{"compound": "rock-salt KCl", "space_group": "Fm-3m", "measured": "linear thermal expansion coefficient 38 10⁻⁶/K (rock-salt), Grüneisen parameter 1.45 (high-temperature limit, thermal expansion data), heat capacity 12.31 cal/(mol K) (298 K), standard entropy 19.73 cal/(mol K) (sylvite, 298 K)", "method": "PBE", "mean linear expansion coefficient α at 300 K [10⁻⁶/K]": 41.10, "thermodynamic Grüneisen parameter γth at 300 K": 1.622, "Cp (300 K) [J/(mol K)]": 51.64, "S(298.15 K) [J/(mol K)]": 85.76}
{"compound": "Zn₄Te₃Se", "space_group": "P4̄3m, cubic", "method": "PET-OMAD-S (machine-learned potential)", "mean linear expansion coefficient α at 300 K [10⁻⁶/K]": 7.915, "thermodynamic Grüneisen parameter γth at 300 K": 0.818, "Cp (300 K) [J/(mol K)]": 192.80, "S(298.15 K) [J/(mol K)]": 320.40}
{"compound": "Cr₃W", "space_group": "Fm3̄m, cubic", "method": "PBEsol", "mean linear expansion coefficient α at 300 K [10⁻⁶/K]": 5.877, "thermodynamic Grüneisen parameter γth at 300 K": 1.655, "Cp (300 K) [J/(mol K)]": 92.20, "S(298.15 K) [J/(mol K)]": 100.88}
{"compound": "BeAl2Rh3", "space_group": "P-3m1", "method": "PET-OMAD-S (machine-learned potential)", "mean linear expansion coefficient α at 300 K [10⁻⁶/K]": 9.379, "thermodynamic Grüneisen parameter γth at 300 K": 1.837, "Cp (300 K) [J/(mol K)]": 133.62, "S(298.15 K) [J/(mol K)]": 147.36}
{"compound": "AgPt", "space_group": "P4/mmm", "method": "PET-OMAD-S (machine-learned potential)", "mean linear expansion coefficient α at 300 K [10⁻⁶/K]": 12.49, "thermodynamic Grüneisen parameter γth at 300 K": 2.633, "Cp (300 K) [J/(mol K)]": 49.74, "S(298.15 K) [J/(mol K)]": 79.82}
{"compound": "fluorite-type niobium dihydride (NbH2)", "method": "PBEsol", "mean linear expansion coefficient α at 300 K [10⁻⁶/K]": 4.286, "thermodynamic Grüneisen parameter γth at 300 K": 1.196, "Cp (300 K) [J/(mol K)]": 28.848, "S(298.15 K) [J/(mol K)]": 33.87}
{"compound": "Cs₂HF", "space_group": "P4/mmm, tetragonal", "method": "PBEsol", "mean linear expansion coefficient α at 300 K [10⁻⁶/K]": 42.84, "thermodynamic Grüneisen parameter γth at 300 K": 1.680, "Cp (300 K) [J/(mol K)]": 92.52, "S(298.15 K) [J/(mol K)]": 166.32}
{"compound": "zinc-blende boron phosphide (BP)", "measured": "linear thermal expansion coefficient 2.9 10⁻⁶/K (293 K), heat capacity 29.6 J/(mol K) (cubic), standard entropy 26.8 J/(mol K) (zincblende, 298.15 K)", "method": "PBEsol", "mean linear expansion coefficient α at 300 K [10⁻⁶/K]": 2.888, "thermodynamic Grüneisen parameter γth at 300 K": 0.697, "Cp (300 K) [J/(mol K)]": 29.38, "S(298.15 K) [J/(mol K)]": 19.808}
{"compound": "sodium hydride (NaH)", "space_group": "Fm3̄m, cubic", "system": "at p = 3 GPa", "measured": "NaH (Fm-3m) at ambient pressure: linear thermal expansion coefficient 64 10⁻⁶/K (300 to 673 K), heat capacity 36.39 J/(mol K) (298 K), standard entropy 40.02 J/(mol K) (298 K)", "method": "PBEsol", "mean linear expansion coefficient α at 300 K [10⁻⁶/K]": 21.82, "thermodynamic Grüneisen parameter γth at 300 K": 1.067, "Cp (300 K) [J/(mol K)]": 32.74, "S(298.15 K) [J/(mol K)]": 34.24}
{"compound": "NaCl-type lithium hydride (LiH)", "system": "at p = 5 GPa", "measured": "LiH (Fm-3m) at ambient pressure: linear thermal expansion coefficient 42 10⁻⁶/K (298 K, X-ray lattice constant), heat capacity 27.96 J/(mol K) (298 K), standard entropy 20.08 J/(mol K) (298.15 K)", "method": "LDA", "remark": "doubtful", "mean linear expansion coefficient α at 300 K [10⁻⁶/K]": 16.43, "thermodynamic Grüneisen parameter γth at 300 K": 0.964, "Cp (300 K) [J/(mol K)]": 23.88, "S(298.15 K) [J/(mol K)]": 14.648}
{"compound": "TaV₂B₆", "space_group": "R3̄m, rhombohedral", "method": "PET-OMAD-S (machine-learned potential)", "mean linear expansion coefficient α at 300 K [10⁻⁶/K]": 5.246, "thermodynamic Grüneisen parameter γth at 300 K": 1.285, "Cp (300 K) [J/(mol K)]": 142.02, "S(298.15 K) [J/(mol K)]": 114.30}
{"compound": "Ta3NbRu4Sb4", "space_group": "P-43m", "method": "PET-OMAD-S (machine-learned potential)", "mean linear expansion coefficient α at 300 K [10⁻⁶/K]": 5.116, "thermodynamic Grüneisen parameter γth at 300 K": 1.339, "Cp (300 K) [J/(mol K)]": 284.9, "S(298.15 K) [J/(mol K)]": 402.0}
{"compound": "ScTi3N4", "space_group": "Pm-3m", "method": "PET-OMAD-S (machine-learned potential)", "mean linear expansion coefficient α at 300 K [10⁻⁶/K]": 9.139, "thermodynamic Grüneisen parameter γth at 300 K": 2.154, "Cp (300 K) [J/(mol K)]": 147.28, "S(298.15 K) [J/(mol K)]": 113.60}
{"compound": "Mg3PbSe4", "space_group": "Pm-3m", "method": "PET-OMAD-S (machine-learned potential)", "mean linear expansion coefficient α at 300 K [10⁻⁶/K]": 23.98, "thermodynamic Grüneisen parameter γth at 300 K": 2.218, "Cp (300 K) [J/(mol K)]": 202.00, "S(298.15 K) [J/(mol K)]": 321.28}
{"compound": "B1 cesium hydride (CsH)", "measured": "heat capacity 40.6 J/(mol K) (298 K)", "method": "PBEsol", "remark": "doubtful", "mean linear expansion coefficient α at 300 K [10⁻⁶/K]": 35.15, "thermodynamic Grüneisen parameter γth at 300 K": 0.989, "Cp (300 K) [J/(mol K)]": 41.32, "S(298.15 K) [J/(mol K)]": 72.16}
{"compound": "IrRh₃", "space_group": "Pm3̄m, cubic", "method": "PET-OMAD-S (machine-learned potential)", "mean linear expansion coefficient α at 300 K [10⁻⁶/K]": 7.272, "thermodynamic Grüneisen parameter γth at 300 K": 2.263, "Cp (300 K) [J/(mol K)]": 95.48, "S(298.15 K) [J/(mol K)]": 124.04}